Within r2SCAN meta-GGA, LaCuGa6 (space group P4/mmm) is found to have a volume of 19 Å³/atom.
FeSi (space group R-3m) was studied in DFT (PBEsol), where its volume equals 10 Å³/atom.
Within SOGGA, ScZr₂N₃ (space group P-3m1) is found to have a volume of 12 Å³/atom.
HfNi6Ge (space group P-6m2) was studied in r2SCAN+rVV10, where its volume equals 12 Å³/atom.
Within N12, SrAuZn₂Sn (space group Imm2) is found to have a volume of 22 Å³/atom.
cubic CaSiO3 perovskite (space group Pm-3m) was studied in SevenNet-0 (machine-learned potential), where its volume equals 9 Å³/atom. In the lab, CaSiO3 (P-1) shows a volume of 12.18 Å³/atom (diffraction).
YCuSe₂ (space group R-3m) was studied in r2SCAN meta-GGA, where its volume equals 29 Å³/atom.
MgZr3Co2 (space group P4/mmm) was studied in r2SCAN meta-GGA, where its volume equals 18 Å³/atom.
BaAuP (space group P63/mmc) was studied in DFT-LDA, where its volume equals 24 Å³/atom.
Within r2SCAN meta-GGA, Ti₂TaW (space group Imma) is found to have a volume of 17 Å³/atom.
Pd₂CrSe₆ (space group C2/m) was studied in r2SCAN+rVV10, where its volume equals 21 Å³/atom.
Within DFT (PBEsol), calcium ferrite-type SrSc₂O₄ is found to have a volume of 12 Å³/atom.
Within PET-OMat-S (machine-learned potential), Ag4CuAuV2Te8 (space group I-4m2) is found to have a volume of 32 Å³/atom.
Within DFT (PBEsol), PNO (space group I2₁2₁2₁) (+2% biaxial strain in the (010) plane) is found to have a volume of 13 Å³/atom.
Within r2SCAN+rVV10, S₈O (space group Pca2₁) is found to have a volume of 23 Å³/atom. In the lab, it shows a volume of 23.66 Å³/atom (diffraction).
Within r2SCAN meta-GGA, CuMg₂(AsO₄)₂ (space group P-1) is found to have a volume of 12 Å³/atom.